## SrCa₃Ni (P1̄)
r²SCAN+rVV10 results
net magnetization: 0.04 μ_B/atom

## CaInF5 (C2/c)
r²SCAN with HSE06 band edges results
remark: only lower bounds
p-type pinning energy E_pin(p) − E_VBM: 1.26 eV
n-type doping limit (E_CBM − EF): 1.28 eV

## Rb₂PmYSe₄ (P2/m)
r²SCAN+rVV10 results
electron effective mass me* along the b direction: 0.47 m_0
electron effective mass along a: 0.52 m_0
out-of-plane (⊥ ab) electron effective mass m*: 0.73 m_0

## Sc₈C₂N₂Se₃S (C2/m)
r²SCAN results
shortest bond length from N to its first coordination sphere: 2.326 angstrom
longest N–neighbour distance in the first coordination sphere: 2.358 angstrom

## BaMnGe (P4/nmm), (100)-plane biaxial strain: -1%
r²SCAN results
remark: doubtful: this method may have relaxed the cell to another structure than the given one
lowest ω_opt(Γ) (< 0 if imaginary): 62.02 1/cm

## LaMg₃Zn₃ (P6₃/m)
r²SCAN results
C_abs/V of a small sphere in water (400–700 nm): 13 μm²/μm³
C_abs/V of a small sphere in water (700–1350 nm): 3.4 μm²/μm³

## K₄(H₃PO₄)(HSO₄)₂(SO₄) (P1)
r²SCAN results
phosphorus electric field gradient (Vzz): -3.85 ×10²¹ V/m²
EFG asymmetry (P): 0.51

## Ba₂PtZn₃Sn₄ (P4̄m2)
r²SCAN results
Fermi-level DOS projected onto Ba 5d orbitals (per eV per Ba atom): 0.45
Fermi-level DOS projected onto Pt 5d orbitals (per eV per Pt atom): 0.39
Fermi-level DOS projected onto Zn 3d orbitals (per eV per Zn atom): 0.011
Fermi-level DOS projected onto Sn 5s orbitals (per eV per Sn atom): 0.057
Fermi-level DOS projected onto Sn 5p orbitals (per eV per Sn atom): 0.49

## SrLa3Cr4O12 (Cm)
r²SCAN+U results
average QTAIM atomic volume of Sr: 15.2 Å³
average QTAIM atomic volume of La: 17.1 Å³
average QTAIM atomic volume of Cr: 7.1 Å³
average QTAIM atomic volume of O: 11.4 Å³

## L21 Co₂MnSn, at T = 600 K
r²SCAN results
median free path of the heat carriers: 12 nm
median speed of heat-carrying phonons: 2.5 km/s
τ_median of heat-conducting phonons: 4.6 ps

## Y₃Mg₃PdCu₂ (P6̄2m)
r²SCAN results
SC gap: 0.19 meV
spread in the pairing gap Δ: 32 %
λL: 66 nm
superconducting coherence length: 250 nm
electronic heat capacity coefficient renormalised by electron-phonon coupling: 30 mJ/(K² mol of formula units)
total DOS at the Fermi level (both spins): 0.92 per eV per atom

## Ba₂GaVO₆ (Fm3̄m)
GGA-PBEsol results
bulk modulus: 169 GPa

## Ti₂MoGe₂ (P4/mbm)
r²SCAN results
real part of the dielectric constant at a wavelength of 633 nm: 5.3
ε″(633 nm): 19

## Ag2MnGeS4 (Pna21)
HSE results
calculated band gap Eg: 2.33 eV

## Hf₂N₂S (P3̄m1), C_{N} center
HSE results
remark: further charges may be stable
ε(2+/+) − Ev: 0.35 eV
Ec − ε(2+/+): 1.41 eV
ε(+/−) − Ev: 0.41 eV
Ec − ε(+/−): 1.35 eV

## K₃Ba₂OsO₆ (C2/m)
r²SCAN shifted to the HSE06 gap results
refractive index in the long-wavelength limit: 1.95
ε∞: 3.79
optical constant n at 589 nm: 2.02
long-wavelength refractive-index anisotropy: 0.061
Δn(589 nm): 0.067
Abbe number: 13

## TiNbGe (P4/nmm), (100) surface plane, 10.8-Å-thick slab
GGA-PBEsol results
surface energy γ: 2.38 J m-2

## C-type Y₂O₃, electrons in the conduction band
r²SCAN + spin-orbit coupling results
thermoelectric power at 900 K and a carrier density of 1e+18 cm⁻³: -568 μV/K
thermoelectric power at 900 K and a carrier density of 1e+19 cm⁻³: -371 μV/K
thermoelectric power at 900 K and a carrier density of 1e+20 cm⁻³: -186 μV/K
thermoelectric power at 900 K and a carrier density of 1e+21 cm⁻³: -61 μV/K

## LiSr₂Mg₂AlN₄ (P1)
r²SCAN+U ΔSCF, scaled to measurement results
predicted lowest Ce³⁺ 4f → 5d excitation energy: 1.98 eV

## Eu2GeO4(CO3) (P-1)
HSE results
calculated minimum direct band gap: 2.81 eV

## CaTi₂O₄ (Pmmn)
r²SCAN+U results
net magnetization: 0.00 μ_B/atom

## SrCa₃O₄ (Pm3̄m), (001)-plane biaxial strain: +2%
PBEsol+D3(BJ) results
remark: without LO-TO splitting
highest Γ-point phonon frequency: 425 1/cm

## Sr₇Sn(BO₃)₆ (R3̄), mobile holes (h⁺)
HSE06 + spin-orbit coupling results
remark: The holes are so heavy that they may hop rather than move in bands, which the calculation assumes
thermoelectric power at 900 K and a carrier density of 1e+18 cm⁻³: 867 μV/K
thermoelectric power at 900 K and a carrier density of 1e+19 cm⁻³: 669 μV/K
thermoelectric power at 900 K and a carrier density of 1e+20 cm⁻³: 471 μV/K
thermoelectric power at 900 K and a carrier density of 1e+21 cm⁻³: 272 μV/K

## EuGe (Cmcm)
r²SCAN results
Im ε_inter at ħω = 0.5 eV: 22
Im ε_inter at ħω = 0.75 eV: 16
Im ε_inter at ħω = 1 eV: 12
Im ε_inter at ħω = 1.25 eV: 9.1
Im ε_inter at ħω = 1.5 eV: 8.7
Im ε_inter at ħω = 2 eV: 9.5

## 3R-Ta2CS2 (R-3m)
r²SCAN+rVV10 results
tantalum electric field gradient (Vzz): -8.01 ×10²¹ V/m²
EFG asymmetry (Ta): 0.00
abs(CQ) for Ta: 614 MHz
highest ν_NQR(Ta): 131 MHz
carbon electric field gradient (Vzz): 0.08 ×10²¹ V/m²
EFG asymmetry (C): 0.00

## HfMnCu₃Zn (R3m)
LAK results
remark: not the ground state
net magnetization: 0.65 μ_B/atom

## amorphous ZrO2, electrons trapped by the film itself
HSE results
remark: this method failed its lab check; a learned potential made the glass
standard deviation of the (0/-1) charge transition level above the VBM across sites: 0.12 eV
standard deviation of the (-1/-2) charge transition level above the VBM across sites: 0.10 eV
standard deviation of the (0/-2) charge transition level above the VBM across sites: 0.09 eV

## glassy GeSe (atomic ratio Ge:Se = 23:77)
r²SCAN+rVV10 results
remark: a learned potential made the glass; this method failed its lab check; its conductivities tend to be low
kAF (T = 600 K): 0.143 W/(m·K)

## Ti₂Rh₂SbAs (Pm), N_{As} center, Wyckoff position 1a (0.25, 0, 0.24)
DD-RSH-CAM results
remark: further charges may be stable
ε(−/2−) − Ev: 0.68 eV
Ec − ε(−/2−): 0.68 eV
ε(2−/3−) − Ev: 0.75 eV
Ec − ε(2−/3−): 0.60 eV
ε(3−/4−) − Ev: 1.14 eV
Ec − ε(3−/4−): 0.21 eV

## CaLa2Al2 (Cmmm)
r²SCAN results
number of electrons outside the atoms per formula unit: 0.03

## K₄BeP₂ (R3̄m), V_{Be} center, at the defect's most favorable μ limit
r²SCAN+rVV10 with HSE06 band edges results
defect formation energy with EF halfway between the VBM and CBM: 0.74 eV

## FeNi₃ (I4/mmm)
LDA results
V/N: 10.2 A^3/atom
measured: FeNi3 (Pm-3m): volume 11.14 Å³/atom (diffraction)